Simulation summary

formula & symmetry & case & functional & remark & result & experiment \\
\hline
Y$_{2}$OS$_{2}$ & P2$_{1}$/c, no. 14 & - & r2SCAN meta-GGA & - & phonon free energy F$_{ph}$(50 K) 44 meV atom⁻¹; phonon free energy F$_{ph}$(100 K) 42 meV atom⁻¹; phonon free energy F$_{ph}$(200 K) 29 meV atom⁻¹; phonon free energy F$_{ph}$(298 K) 7 meV atom⁻¹; phonon free energy F$_{ph}$(600 K) -103 meV atom⁻¹; phonon free energy F$_{ph}$(1000 K) -306 meV atom⁻¹ & - \\
Cd$_{2}$OSe & Cmc2$_{1}$, no. 36 & - & r2SCAN meta-GGA & - & nearest-neighbour bond length d(Cd–O) 2.15 Å; nearest-neighbour bond length d(Cd–Se) 2.67 Å & - \\
Nb$_{8}$Ru & I4/mmm, no. 139 & - & r2SCAN meta-GGA & - & mean net atomic charge of Nb from Bader analysis 0.17 e; mean net atomic charge of Ru from Bader analysis -1.35 e & - \\
ZnO/Mg$_{0.0625}$Cd$_{0.0625}$Zn$_{0.875}$O heterostructure, strained to ZnO (0001) & - & - & HSE06 + SOC & - & conduction band lineup (Mg$_{0.0625}$Cd$_{0.0625}$Zn$_{0.875}$O measured from ZnO) -0.053 eV; calculated E$_{g}$(ZnO) 2.472 eV; calculated E$_{g}$(Mg$_{0.0625}$Cd$_{0.0625}$Zn$_{0.875}$O) 2.428 eV & - \\
TlAgThBr6 & P-31c & - & r2SCAN+rVV10 & - & E_above_hull 52 meV atom⁻¹; cohesive energy E$_{c}$ 3.67 eV/atom; calculated density 5.27 g/cm^3; formation enthalpy with spin-orbit coupling -1.345 eV/atom & - \\
Mg$_{2}$Pd$_{5}$Ag & I4/mmm, no. 139 & - & r2SCAN meta-GGA & - & unscreened Drude ħω_p 5.39 eV; quasi-static Q$_{LSPR}$ (−ε$_{1}$/ε$_{2}$) at 633 nm 0.22; total solar absorptance of an opaque surface 35 %; VLT (10 nm film) 26 %; hyperbolic spectral bandwidth Δ(ħω) 0.00 eV; absorptive part ε$_{2}$ of the interband dielectric function averaged from 800 to 2500 nm 26 & - \\
β′-Gd$_{2}$Mo$_{3}$O$_{12}$ & - & - & r2SCAN meta-GGA & the magnetic order is undecided & maximum local magnetic moment 6.86 μ_B; μ_0M_s 0.00 T; energy of the lowest non-ferromagnetic order relative to the ferromagnetic state 0.0 meV per magnetic atom & - \\
KAgS$_{2}$O$_{7}$ & P-1, no. 2 & - & r2SCAN meta-GGA & - & principal EFG component V$_{zz}$ at the K site -1.33 ×10²¹ V/m²; η$_{Q}$(K) 0.79; magnitude of the K quadrupole coupling constant 1.94 MHz; highest NQR transition frequency for K 1.07 MHz; principal EFG component V$_{zz}$ at the Ag site 5.31 ×10²¹ V/m²; η$_{Q}$(Ag) 0.89 & - \\
Y$_{2}$FeNiC & P4/mmm, no. 123 & - & r2SCAN meta-GGA & - & B$_{0}$ 103 GPa & - \\
Ba$_{2}$Si & Pnma, no. 62 & H$_{i}$ center, in the growth that favours it most & r2SCAN with HSE06 band edges & - & formation energy at the VBM for charge state +1 0.32 eV; formation energy at the VBM for charge state 0 0.62 eV; formation energy at the VBM for charge state -1 0.94 eV & - \\
polar orthorhombic hafnia-type HfO$_{2}$(210)/Os(0001) interface & - & - & r2SCAN+rVV10 with HSE06 band edges & - & electron barrier height 2.88 eV & - \\
Fe$_{11}$Si$_{5}$ & Pm-3m, no. 221 & - & r2SCAN meta-GGA & - & μ_0M_s 1.09 T; P(E$_{F}$) -39 % & - \\
Ca$_{2}$TiPt$_{3}$Si$_{4}$ & P-4m2, no. 115 & - & r2SCAN meta-GGA & - & DOS at the Fermi level 0.39 per eV per atom & - \\
CaRhIrGa2 & I-4m2 & - & r2SCAN meta-GGA & - & reflectivity (450 nm) 50 %; reflectivity (550 nm) 52 %; reflectivity (633 nm) 56 %; reflectivity (650 nm) 57 % & - \\
Os$_{3}$O$_{6}$Br$_{5}$Cl & Fmm2, no. 42 & -1% uniaxial strain along [100] & TM & - & electronic density of states near the Fermi level (within about 0.4 eV) 0.669 states/eV per atom & - \\
Li$_{2}$CdSnSe$_{4}$ & I-42m, no. 121 & - & DFT (PBEsol) & - & volume 26 Å³/atom & Li2CdSnSe4 (Pna21): volume 25.80 Å³/atom (293 K, diffraction) \\
HfO$_{2}$(101) (P4$_{2}$/nmc) on BaPdS$_{2}$(110) (Cmcm) & - & - & r2SCAN+rVV10 & - & work of separation 0.672 J/m²; minimum interfacial distance 2.56 Å; interface dipole 1.02 eV & - \\
Y3Ni7Ge4 & C2/m & - & r2SCAN meta-GGA & - & colour parameter L* 78; redness (a*) 0.00; CIELAB b* 4; CIE 1976 a,b chroma 4 & - \\
GaAl$_{2}$B$_{28}$ & P1, no. 1 & - & r2SCAN meta-GGA & - & elastic stiffness C45 5.1 GPa; elastic stiffness C46 -10.4 GPa; elastic stiffness C56 -17.2 GPa & - \\
Ag$_{2}$BeSiTe$_{4}$ & I-4, no. 82 & - & HSE06 + SOC & - & intrinsic thermopower at 900 K with a scattering rate proportional to the density of states 101 uV/K & - \\
CoGaCr$_{2}$O$_{6}$(11-20) & R3, no. 146 & top layer O, then 2 O, from the bulk band edges & r2SCAN+U & - & surface EA 4.5 eV & - \\
CaNi$_{4}$P$_{3}$ & P4/mmm, no. 123 & - & r2SCAN meta-GGA & - & elastic stiffness C11 260 GPa; elastic stiffness C12 79.1 GPa; elastic stiffness C13 95.5 GPa; elastic stiffness C33 248 GPa; elastic stiffness C44 82.0 GPa; elastic stiffness C66 51.9 GPa & - \\
KZn4P3 & R-3m & - & r2SCAN + SOC & The undoped crystal's own electrons and holes change the coefficient by 10 μV/K or more up to 10¹⁸ per cm³ at 600 K and up to 10¹⁹ at 900 K, and the second set's often at heavier doping and lower temperature too. Those values, of which some even have their sign reversed, hang on the gap, and on giving electrons and holes the same relaxation time. r2SCAN usually makes a gap too narrow. HSE06 gives these bands a gap of 1.17 eV & undoped Seebeck coefficient at 600 K -238 uV/K; undoped Seebeck coefficient at 900 K -187 uV/K & - \\
PrCO & C2/m, no. 12 & - & HSE06 hybrid DFT & - & calculated density 5.64 g/cm^3; decomposition energy (negative if stable) 54 meV atom⁻¹ & - \\
maricite-type AgMgVO$_{4}$ & - & electrons as charge carriers & r2SCAN + SOC & - & thermoelectric power at room temperature and a carrier density of 1e+18 cm⁻³ -626 uV/K; thermoelectric power at room temperature and a carrier density of 1e+19 cm⁻³ -430 uV/K; thermoelectric power at room temperature and a carrier density of 1e+20 cm⁻³ -254 uV/K; thermoelectric power at room temperature and a carrier density of 1e+21 cm⁻³ -140 uV/K & - \\
RbTl$_{2}$NpCl$_{8}$ & P2/m, no. 10 & - & r2SCAN+rVV10 & - & Fermi-level DOS including spin-orbit effects 0.18 per eV per atom & - \\
L12 NbCo3 & Pm-3m & - & HSE06 hybrid DFT & without LO-TO splitting & highest Γ-point phonon frequency 303 cm-1 & - \\
MgZn$_{7}$O$_{8}$ & Cm, no. 8 & - & r2SCAN meta-GGA & without LO-TO splitting & highest Γ-point phonon frequency 554 cm-1 & - \\
ZrMn$_{6}$Sn$_{6}$ & P6/mmm, no. 191 & - & r2SCAN meta-GGA & - & ΔH$_{f}$ -0.1 eV/atom & - \\
8H-SiC & P6$_{3}$mc, no. 186 & Pd$_{Si}$ center (site 1 of 4), 12.5% Pd & HSE06 hybrid DFT & - & calculated energy of the lowest unoccupied state relative to the highest occupied state 0.000 eV & - \\
La$_{5}$O$_{2}$NS$_{4}$ & C2/m, no. 12 & H$_{i}$ center, in the growth that favours it most & r2SCAN with HSE06 band edges & - & energy of defect formation with the Fermi level at the gap centre -0.03 eV & - \\
Ti$_{2}$CrAu & P4/mmm, no. 123 & - & r2SCAN meta-GGA & - & Curie point temperature 461 K; mean-field critical temperature 709 K; paramagnetic Curie temperature θ$_{p}$ 709 K & - \\